Simulation summary

Calculations on In5Ga2As3Bi4 (space group R3m) with optB86b-vdW yield a calculated band gap of 0.00 eV. With rev-vdW-DF2, we obtain for Fe4STe3 (space group P4mm) (+1.5% biaxial strain in the (001) plane) a calculated band gap of 0.00 eV. With SCAN0, we obtain for Mg3Cd2ZnSe6 (space group P-4m2) a calculated band gap of 3.49 eV. Calculations on Ba3Ru(CN)3 (space group P63/m) with HSE06 yield a calculated band gap of 0.00 eV. Calculations on GaAlSe2 (space group I4/mcm) with HSE06 yield a calculated band gap of 0.58 eV. Calculations on Bi2Te3-type In2Te3 (space group R-3m) with optB88-vdW yield a calculated band gap of 0.00 eV. Measurements on In2Te3 (α, F-43m) find a band gap of 1.1 eV (298 K). With HSE06, we obtain for NaBO2 (space group R-3c) a calculated band gap of 5.91 eV. Calculations on Y2NiZn (space group P21/m) (-0.8% strain applied along the [001] axis) with PBEsol yield a calculated band gap of 0.00 eV. With PBE0, we obtain for orthorhombic LaInO3 (space group Pnma) (on the r2SCAN structure) a calculated band gap of 5.03 eV. Calculations on NaAlCr2O8 (space group C2/m) with HSE06 yield a calculated band gap of 3.57 eV. With PBEsol, we obtain for Al6P4AsSb (space group P3m1) (remark: doubtful: the gap is so narrow that the bands may be crossed or inverted) a calculated band gap of 0.14 eV. Calculations on C11H17N5O (space group P-1) with r2SCAN+rVV10 yield a calculated band gap of 4.91 eV. With r2SCAN+U, we obtain for Ag3CuF8 (space group C222) a calculated band gap of 0.51 eV. With LDA, we obtain for ScSb3Se4Te2 (space group Cm) a calculated band gap of 0.47 eV. Calculations on TiSi2C3 (space group P3m1) with M06-2X yield a calculated band gap of 3.72 eV. Calculations on C8H12Br4CuN6 (space group P21/c) with HSE06 yield a calculated band gap of 2.30 eV. Calculations on SrAgSb (space group P-6m2) with HSE06 yield a calculated band gap of 0.30 eV. Calculations on C49 HfSi2 (P = 8 GPa) with HSE06 yield a calculated band gap of 0.00 eV. Experiment gives HfSi2 (Cmcm) at ambient pressure a band gap of 0 eV (metallic, no gap). With HSE06, we obtain for InPd6Te (space group P4/mmm) (uniaxial [110] strain of +2%, laterally clamped) a calculated band gap of 0.00 eV. With HSE06, we obtain for Sr3Ga2As4 (space group C2/c) (under biaxial strain of +1.6% in the (100) plane) a calculated band gap of 1.35 eV. Calculations on Hf2Ge (space group I4/mcm) ((110) in-plane biaxial strain of +1.6%, no out-of-plane cell relaxation) with HSE06 yield a calculated band gap of 0.00 eV. Experiment gives unstrained Hf2Ge (I4/mcm) a band gap of 0 eV (metallic, no gap). With HSE06, we obtain for K6PbF8 (space group R-3) a calculated band gap of 6.45 eV. With BEEF-vdW, we obtain for a (10-11)-oriented surface of TaZn3 (space group P63/mmc) (9.4 Å thick layer) a calculated band gap of 0.00 eV. Calculations on Pb2InUS6 (space group R3) with HSE06 yield a calculated band gap of 1.96 eV.